DFT results

When MnGeO4 (I41md, No. 109) is calculated with r2SCAN+U shifted to the HSE06 gap, the static index of refraction (electronic only) is 2.38, the high-frequency dielectric constant ε∞ is 5.67, the n(589 nm) is 2.51, the optical birefringence (λ → ∞) is 0.160, the refractive-index anisotropy at 589 nm is 0.169 and the absorption threshold for vertical transitions at α = 1 μm⁻¹ is 3.23 eV.
We ran r2SCAN shifted to the HSE06 gap with spin–orbit coupling on double perovskite Pb2MgTeO6 (R-3, No. 148) and found that its static index of refraction (electronic only) is 2.26, its high-frequency dielectric constant ε∞ is 5.10, its n(589 nm) is 2.34, its optical birefringence (λ → ∞) is 0.000, its refractive-index anisotropy at 589 nm is 0.001 and its constringence is 21.
When Sr16V8O31 (P1) is calculated with r2SCAN+U shifted to the HSE06 gap, the static index of refraction (electronic only) is 2.27, the high-frequency dielectric constant ε∞ is 5.15, the n(589 nm) is 2.71, the optical birefringence (λ → ∞) is 0.313, the refractive-index anisotropy at 589 nm is 1.382 and the absorption threshold for vertical transitions at α = 1 μm⁻¹ is 1.68 eV.
When CsKIn2Cl4 (P2/m, No. 10) is calculated with r2SCAN+rVV10 shifted to the HSE06 gap, the static index of refraction (electronic only) is 1.86, the high-frequency dielectric constant ε∞ is 3.45, the n(589 nm) is 1.92, the optical birefringence (λ → ∞) is 0.005, the refractive-index anisotropy at 589 nm is 0.004 and the constringence is 18.
We ran r2SCAN+U shifted to the HSE06 gap on Mn2VO3(PO4) (Cm, No. 8) and found that its static index of refraction (electronic only) is 2.05, its high-frequency dielectric constant ε∞ is 4.19, its n(589 nm) is 2.21, its optical birefringence (λ → ∞) is 0.149, its refractive-index anisotropy at 589 nm is 0.236 and its absorption threshold for vertical transitions at α = 1 μm⁻¹ is 2.60 eV.
We ran r2SCAN shifted to the HSE06 gap on BaSrCaSeO6 (F-43m) and found that its static index of refraction (electronic only) is 1.89, its high-frequency dielectric constant ε∞ is 3.56, its n(589 nm) is 1.91, its constringence is 50, its absorption threshold for vertical transitions at α = 1 μm⁻¹ is 5.27 eV and its calculated blueshift of the absorption onset from the bandgap is 0.80 eV.
When YNi(SO4)(OH)3 (Pnma, No. 62) is calculated with r2SCAN+U shifted to the HSE06 gap, the static index of refraction (electronic only) is 1.69, the high-frequency dielectric constant ε∞ is 2.87, the n(589 nm) is 1.71, the optical birefringence (λ → ∞) is 0.018, the refractive-index anisotropy at 589 nm is 0.019 and the constringence is 65.
When Cs3K3MgF8 (R-3m, No. 166) is calculated with r2SCAN shifted to the HSE06 gap, the static index of refraction (electronic only) is 1.43, the high-frequency dielectric constant ε∞ is 2.05, the n(589 nm) is 1.44, the optical birefringence (λ → ∞) is 0.002, the refractive-index anisotropy at 589 nm is 0.002 and the constringence is 85.
We ran r2SCAN+rVV10 shifted to the HSE06 gap on Na4ThS4 (C2/m, No. 12) and found that its static index of refraction (electronic only) is 2.01, its high-frequency dielectric constant ε∞ is 4.05, its n(589 nm) is 2.10, its optical birefringence (λ → ∞) is 0.089, its refractive-index anisotropy at 589 nm is 0.106 and its constringence is 14.
When YCr(PO4)2 (P-3m1) is calculated with r2SCAN+U shifted to the HSE06 gap, the static index of refraction (electronic only) is 1.76, the high-frequency dielectric constant ε∞ is 3.11, the n(589 nm) is 1.79, the optical birefringence (λ → ∞) is 0.041, the refractive-index anisotropy at 589 nm is 0.042 and the constringence is 47.
We ran r2SCAN shifted to the HSE06 gap on CsRb2CrH6 (Fm-3m) and found that its static index of refraction (electronic only) is 1.71, its high-frequency dielectric constant ε∞ is 2.91, its n(589 nm) is 1.74, its constringence is 29, its absorption threshold for vertical transitions at α = 1 μm⁻¹ is 4.64 eV and its calculated blueshift of the absorption onset from the bandgap is 0.25 eV.
We ran r2SCAN+rVV10 shifted to the HSE06 gap on BaTiSe3 (Cc, No. 9) and found that its static index of refraction (electronic only) is 3.34, its high-frequency dielectric constant ε∞ is 11.2, its n(589 nm) is 3.44, its optical birefringence (λ → ∞) is 0.599, its refractive-index anisotropy at 589 nm is 0.219 and its absorption threshold for vertical transitions at α = 1 μm⁻¹ is 0.95 eV. As measured, BaTiSe3 (P31c) has a refractive index of 3.2 (in the basal plane, polarised FTIR with ellipsometry).
We ran r2SCAN shifted to the HSE06 gap on SrFePuN3 (P21/m, No. 11) and found that its static index of refraction (electronic only) is 2.88, its high-frequency dielectric constant ε∞ is 8.29, its n(589 nm) is 3.81, its optical birefringence (λ → ∞) is 0.883, its refractive-index anisotropy at 589 nm is 2.130 and its absorption threshold for vertical transitions at α = 1 μm⁻¹ is 2.05 eV.
When Na3IrF6 (P21/c, No. 14) is calculated with r2SCAN shifted to the HSE06 gap, the static index of refraction (electronic only) is 1.49, the high-frequency dielectric constant ε∞ is 2.23, the n(589 nm) is 1.50, the optical birefringence (λ → ∞) is 0.004, the refractive-index anisotropy at 589 nm is 0.004 and the constringence is 70.
When C12H8F2N2O2 (P-1, No. 2) is calculated with r2SCAN+rVV10 shifted to the HSE06 gap, the static index of refraction (electronic only) is 1.84, the high-frequency dielectric constant ε∞ is 3.38, the n(589 nm) is 1.93, the optical birefringence (λ → ∞) is 0.586, the refractive-index anisotropy at 589 nm is 0.705 and the constringence is 11.
We ran r2SCAN shifted to the HSE06 gap on Mg2NbBO6 (Pnma) and found that its static index of refraction (electronic only) is 1.90, its high-frequency dielectric constant ε∞ is 3.60, its n(589 nm) is 1.93, its optical birefringence (λ → ∞) is 0.080, its refractive-index anisotropy at 589 nm is 0.088 and its constringence is 40.
We ran r2SCAN+U shifted to the HSE06 gap on KFeCr2O8 (C2/m, No. 12) and found that its static index of refraction (electronic only) is 2.09, its high-frequency dielectric constant ε∞ is 4.35, its n(589 nm) is 2.21, its optical birefringence (λ → ∞) is 0.054, its refractive-index anisotropy at 589 nm is 0.081 and its constringence is 10.
When C12H10Cl2N6O8 (P-1, No. 2) is calculated with r2SCAN+rVV10 shifted to the HSE06 gap, the static index of refraction (electronic only) is 1.77, the high-frequency dielectric constant ε∞ is 3.14, the n(589 nm) is 1.83, the optical birefringence (λ → ∞) is 0.429, the refractive-index anisotropy at 589 nm is 0.497 and the constringence is 15.
When Sr4FeRh2O9 (P321, No. 150) is calculated with r2SCAN+U shifted to the HSE06 gap, the static index of refraction (electronic only) is 2.32, the high-frequency dielectric constant ε∞ is 5.37, the n(589 nm) is 2.86, the optical birefringence (λ → ∞) is 0.589, the refractive-index anisotropy at 589 nm is 2.003 and the absorption threshold for vertical transitions at α = 1 μm⁻¹ is 1.42 eV.
We ran r2SCAN+rVV10 shifted to the HSE06 gap on CaAtF (P4/nmm) and found that its static index of refraction (electronic only) is 2.06, its high-frequency dielectric constant ε∞ is 4.24, its n(589 nm) is 2.14, its optical birefringence (λ → ∞) is 0.124, its refractive-index anisotropy at 589 nm is 0.150 and its constringence is 19.
We ran r2SCAN shifted to the HSE06 gap on TlPuHF6 (P1, No. 1) and found that its static index of refraction (electronic only) is 1.62, its high-frequency dielectric constant ε∞ is 2.61, its n(589 nm) is 1.64, its optical birefringence (λ → ∞) is 0.090, its refractive-index anisotropy at 589 nm is 0.099 and its constringence is 30.
We ran r2SCAN+rVV10 shifted to the HSE06 gap on Tl6SI4 (P4/mnc) and found that its static index of refraction (electronic only) is 2.62, its high-frequency dielectric constant ε∞ is 6.84, its n(589 nm) is 2.92, its optical birefringence (λ → ∞) is 0.073, its refractive-index anisotropy at 589 nm is 0.219 and its absorption threshold for vertical transitions at α = 1 μm⁻¹ is 2.22 eV.
We ran r2SCAN+rVV10 shifted to the HSE06 gap on C20H18 (C2, No. 5) and found that its static index of refraction (electronic only) is 1.85, its high-frequency dielectric constant ε∞ is 3.41, its n(589 nm) is 1.92, its optical birefringence (λ → ∞) is 0.293, its refractive-index anisotropy at 589 nm is 0.347 and its constringence is 16.
We ran r2SCAN+rVV10 shifted to the HSE06 gap on Ag2BiCl5 (C2/c, No. 15) and found that its static index of refraction (electronic only) is 2.10, its high-frequency dielectric constant ε∞ is 4.39, its n(589 nm) is 2.19, its optical birefringence (λ → ∞) is 0.070, its refractive-index anisotropy at 589 nm is 0.079 and its constringence is 15.